2H-SiC (space group P6₃mc), carbon-site boron
functional: HSE06 hybrid DFT
remark: further charges may be stable
emission bandwidth at 300 K for electron capture by a center of charge 0: 0.44 eV

BaMg4Si3 (space group P4/mmm), electrons
functional: r2SCAN+SOC
remark: The undoped crystal's own electrons and holes change the coefficient by 10 μV/K or more up to 10²⁰ per cm³ at 300 K, up to 10²⁰ at 600 K and up to 10²⁰ at 900 K, and the second set's often at heavier doping and lower temperature too. Those values, of which some even have their sign reversed, hang on the overlap, and on giving electrons and holes the same relaxation time. r2SCAN can close a real gap. HSE06 gives these bands no gap
Seebeck coefficient (1e+18 cm⁻³ doping, 900 K): 42 μV K⁻¹
Seebeck coefficient (1e+19 cm⁻³ doping, 900 K): 41 μV K⁻¹
Seebeck coefficient (1e+20 cm⁻³ doping, 900 K): 28 μV K⁻¹
Seebeck coefficient (1e+21 cm⁻³ doping, 900 K): -53 μV K⁻¹

wurtzite InAs (space group P63mc), -3% biaxial strain in the (0001) plane
functional: LDA (VWN)
calculated energy gap: 0.00 eV
experimental value: InAs (wurtzite, P63mc): band gap = 0.48 eV (nanostructure, 10 K, polarized photocurrent spectroscopy)

a-Zn₂₈.₃Al₁₇.₄O₅₄.₃
functional: r2SCAN+rVV10
remark: a learned potential made the glass
harmonic phonon specific heat at 100 K: 0.245 kJ/(kg K)
harmonic phonon specific heat at 150 K: 0.359 kJ/(kg K)
harmonic phonon specific heat at 200 K: 0.451 kJ/(kg K)
harmonic phonon specific heat at 250 K: 0.522 kJ/(kg K)
harmonic phonon specific heat at 300 K: 0.575 kJ/(kg K)
harmonic phonon specific heat at 400 K: 0.646 kJ/(kg K)

EuDy₂S₄ (space group Pnma)
functional: r2SCAN meta-GGA
elastic modulus c11: 78.1 GPa
elastic modulus c12: 34.9 GPa
elastic modulus c13: 34.1 GPa
elastic modulus c22: 135 GPa
elastic modulus c23: 45.2 GPa
elastic modulus c33: 125 GPa

LiNbO3-type LiTaO₃, vacancy on the oxygen sublattice
functional: DD-RSH-CAM
remark: further charges may be stable
luminescence band width at 300 K for capture of a hole by the defect with charge +1: 0.73 eV

Li₅BiO₅ (space group C2/m)
functional: HSE06 hybrid DFT
calculated smallest direct band-gap energy Eg,dir: 3.56 eV
calculated Eg^SOC: 3.07 eV
calculated lowest direct energy gap with spin–orbit effects: 3.61 eV

Ca2Ag3AsO6 (space group C2/m), holes
functional: r2SCAN+SOC
peak thermoelectric power factor per relaxation time at 300 K: 13 ×10¹⁰ W/(m K² s)
peak thermoelectric power factor per relaxation time at 600 K: 35 ×10¹⁰ W/(m K² s)
peak thermoelectric power factor per relaxation time at 900 K: 52 ×10¹⁰ W/(m K² s)